DFT results

- C4H14Br2N2NiO6 in P2_1/c: r2SCAN+U+rVV10 bulk modulus 27 GPa
- TiRh2 in Cmmm: r2SCAN bulk modulus 231 GPa
- MgCdZn3Te5 in R3m: PBEsol bulk modulus 44 GPa
- Ti5Fe3 in P4/mmm: r2SCAN bulk modulus 161 GPa
- C22H46N6S2 in P-1: r2SCAN+rVV10 bulk modulus 13 GPa
- Ca2MnGeO6 in P21/c: r2SCAN+U bulk modulus 194 GPa
- Co2Si3P in P-4m2: r2SCAN bulk modulus 178 GPa
- Na8Mo2N4S3O in P1: PET-MAD-S 1.6 (machine-learned potential) bulk modulus 32 GPa
- IrCu2 in C2/m: r2SCAN bulk modulus 213 GPa
- Li2IrIn in F-43m: r2SCAN bulk modulus 91 GPa
- Ir6Sn2B in Fm-3m: r2SCAN bulk modulus 275 GPa
- C32H20N4 in P-1: r2SCAN+rVV10 bulk modulus 13 GPa
- RbPO2F2 in Pnma: r2SCAN bulk modulus 19 GPa
- MgCdSc4O2 in R-3m, 1 + 1 superlattice: SevenNet-l3i5 (machine-learned potential) bulk modulus 122 GPa
- YNi2B2C in I4/mmm: BEEF-vdW bulk modulus 178 GPa; vs observed: bulk modulus 180 GPa (body-centred tetragonal borocarbide, single crystal, resonant ultrasound spectroscopy)
- Hg3Se2Te in P3m1: PET-OMAD-S (machine-learned potential) bulk modulus 46 GPa